{"compound": "calcium tellurite", "space_group": "P2₁, no. 4", "system": "at 300 K", "method": "r2SCAN meta-GGA", "a-axis lattice thermal conductivity [W/(m·K)]": 0.71, "lattice thermal conductivity κl in the b direction [W/(m·K)]": 1.2, "lattice thermal conductivity along the c axis [W/(m·K)]": 1.3}
{"compound": "Pb2Cd4Se3Te3", "space_group": "Cm", "system": "at 3 GPa", "method": "HSE06 hybrid DFT", "effective mass of electrons [m0]": 0.43}
{"compound": "TaNbPt", "space_group": "Fmmm, no. 69", "method": "r2SCAN meta-GGA", "E_f [eV/atom]": -0.46}
{"compound": "delafossite AgInO2", "space_group": "R-3m", "experiment": "smallest direct gap 3.0 eV (3-layer polytype, powder, diffuse reflectance)", "method": "r2SCAN50", "theoretical direct gap Eg,dir [eV]": 5.751}
{"compound": "BaAg(SO₄)₂", "space_group": "C2/m, no. 12", "method": "r2SCAN meta-GGA", "energy above the convex hull [meV/atom]": 43, "cohesive energy [eV/atom]": 4.48, "calculated density [g/cc]": 4.01}
{"compound": "LaNiAl₂", "space_group": "Cmcm, no. 63", "method": "PET-OMat-S (machine-learned potential)", "volume [Å^3/atom]": 19.8}
{"compound": "Fe₄Co₃Pd", "space_group": "I4/mmm, no. 139", "method": "DFT (PBEsol)", "theoretical band gap [eV]": 0.00}
{"compound": "MnP₄O₁₂", "space_group": "P2₁, no. 4", "method": "r2SCAN+U and HSE06", "single-crystal elastic constant C46 [GPa]": -3.5}
{"compound": "Ca₂Ir₃Sn", "space_group": "R3̄m, no. 166", "method": "r2SCAN meta-GGA", "plasma energy [eV]": 3.42, "√⟨v_F²⟩ [×10⁵ m/s]": 3.56, "interconnect figure of merit ρλ [×10⁻¹⁶ Ω m²]": 16.2, "minimum plasma energy ħω_p [eV]": 3.20, "largest principal value of ωp [eV]": 3.83, "figure of merit ρλ along the optimal transport axis [×10⁻¹⁶ Ω m²]": 15.0}
{"compound": "YZn3P3", "space_group": "P63/mmc", "method": "r2SCAN meta-GGA", "E_f [eV/atom]": -0.75}
{"compound": "Ag2MnGeSe4", "space_group": "Pmn21", "method": "r2SCAN+rVV10 and PBEsol+U", "remark": "signs depend on the cell's orientation", "d15 coefficient [pC/N]": 5.2, "d24 coefficient [pC/N]": 12.7, "d31 coefficient [pC/N]": 2.9, "d32 coefficient [pC/N]": 4.3, "d33 coefficient [pC/N]": -6.8}
{"compound": "Zr₅Sn₂C₃", "space_group": "R3̄m, no. 166", "method": "DFT (PBEsol)", "theoretical band gap [eV]": 0.00}
{"compound": "GdHf₂N₃", "space_group": "P3̄m1, no. 164", "system": "neutral vacant nitrogen site, N-rich", "method": "r2SCAN meta-GGA", "formation enthalpy [eV]": 3.94}
{"compound": "tetragonal scheelite bismuth vanadium tetraoxide", "method": "vdW-DF2", "E_f [eV/atom]": -2.24}
{"compound": "P-3m1 MgBe2N2(0001) on P63mc ZnO(11-20)", "method": "r2SCAN+rVV10", "ideal work of separation (W_sep) [J m⁻²]": 1.72, "smallest cross-interface atomic separation [Å]": 1.65, "interfacial dipole energy [eV]": -0.43}
{"compound": "Ti2Ta5", "space_group": "I4/mmm", "system": "-3.6% biaxial strain in the (100) plane", "method": "r2SCAN meta-GGA", "lattice parameter c [Å]": 21.95, "calculated density [g/cc]": 13.54, "average nearest-neighbour interatomic distance [Å]": 2.832, "shortest Ti–neighbor distance in the first coordination shell [Å]": 2.805, "distance from Ti to its farthest first-shell neighbor [Å]": 3.501, "lattice strain perpendicular to the (100) planes [%]": 5.639}
{"compound": "HfZr₂", "space_group": "Cmcm, no. 63", "method": "r2SCAN meta-GGA", "imaginary part of the dielectric constant due to interband transitions at 3 eV": 17, "imaginary part of the dielectric constant due to interband transitions at 5 eV": 7.8}
{"compound": "Ag2InSnS4", "space_group": "Pmn21", "method": "r2SCAN+rVV10", "single-crystal elastic constant C44 [GPa]": 8.8, "single-crystal elastic constant C55 [GPa]": 11.3, "single-crystal elastic constant C66 [GPa]": 10.5}
{"compound": "LaIrAuSn2", "space_group": "P21/m", "method": "r2SCAN meta-GGA", "average Bader volume of La [Å³]": 23.1, "average Bader volume of Ir [Å³]": 26.5, "average Bader volume of Au [Å³]": 25.0, "average Bader volume of Sn [Å³]": 20.6}
{"compound": "Zn₅SeS₄", "space_group": "P3m1, no. 156", "method": "r2SCAN meta-GGA", "calculated density [g/cc]": 4.39, "signed distance to the hull of all other phases (positive above) [meV/atom]": 11, "cohesive energy [eV/atom]": 3.12}
{"compound": "LiPb₂InBr₆", "space_group": "R3, no. 146", "method": "r2SCAN+rVV10", "energy spacing of the two uppermost valence bands [eV]": 0.79}
{"compound": "olivine MgNiSiO₄", "system": "at 300 K", "method": "r2SCAN+U", "lattice thermal conductivity [W/(m·K)]": 10, "kL (no isotope scattering) [W/(m·K)]": 11, "κph with boundary scattering for 100 nm grains [W/(m·K)]": 6.8, "phononic thermal diffusivity [mm²/s]": 3.7, "constant-volume volumetric heat capacity ρc_v [MJ/(m³ K)]": 2.78, "specific-heat-weighted anharmonic phonon linewidth in percent of frequency": 1.3}
{"compound": "Ca6GaN5", "space_group": "P63/mcm", "system": "Li on Ca's site", "method": "DD-RSH-CAM", "charge-state transition level (1−/0) referenced to the VBM [eV]": 1.11, "charge-state transition level (1−/0) under the CBM [eV]": 0.99}
{"compound": "Na2CuNbS4", "space_group": "P-42m", "method": "r2SCAN+rVV10", "average Bader volume of Na [Å³]": 11.0, "average Bader volume of Cu [Å³]": 14.1, "average Bader volume of Nb [Å³]": 14.2, "average Bader volume of S [Å³]": 37.7}
{"compound": "Ti₂Rh₅As", "space_group": "Pbam, no. 55", "method": "r2SCAN meta-GGA", "real part of the relative permittivity at 633 nm": 18, "imaginary relative permittivity (2nk) at 633 nm": 32}
{"compound": "Mg₃₀MnTiO₃₂", "space_group": "P4/mmm, no. 123", "method": "r2SCAN+U", "closest Mg–O contact distance [Å]": 2.05, "closest Mn–O contact distance [Å]": 2.16, "closest Ti–O contact distance [Å]": 2.16}
{"compound": "ScCdSn", "space_group": "Cmcm, no. 63", "method": "r2SCAN meta-GGA", "N(E) within ~0.4 eV of EF [states/eV per atom]": 0.449, "maximum zone-centre vibrational frequency of the computational cell [cm^-1]": 197.8}
{"compound": "diphosphorus trisulfide", "space_group": "Pmn2₁, no. 31", "system": "at 600 K", "method": "r2SCAN+rVV10", "third- to second-order force ratio F3/F2 in percent at classical thermal displacements": 22, "100 × τ_4ph⁻¹/τ_total⁻¹ for heat-carrying modes": 15, "wave-like tunneling share of κL in percent": 11}
{"compound": "silicon oxide phosphate", "space_group": "R3̄, no. 148", "system": "niobium atom occupying a silicon lattice site, site 6c at 0 0 0.18", "method": "HSE06 hybrid DFT", "remark": "further charges may be stable", "charge-state transition level (0/1+) referenced to the VBM [eV]": 3.73, "charge-state transition level (0/1+) under the CBM [eV]": 4.11, "charge-state transition level (1−/0) referenced to the VBM [eV]": 5.50, "charge-state transition level (1−/0) under the CBM [eV]": 2.35, "charge-state transition level (3−/1−) referenced to the VBM [eV]": 6.24, "charge-state transition level (3−/1−) under the CBM [eV]": 1.60}
{"compound": "Sr₂PbS₃", "space_group": "P3̄m1, no. 164", "method": "DFT (PBEsol)", "E_f [eV/atom]": -1.65}
{"compound": "MnHf₄(PO₄)₆", "space_group": "R3̄, no. 148", "method": "r2SCAN+U", "net spin moment [μ_B/atom]": 0.14}
{"compound": "Ag₃Al₅", "space_group": "Cm, no. 8", "method": "DFT-LDA", "N(E) within ~0.2 eV of EF [states/eV per atom]": 0.264}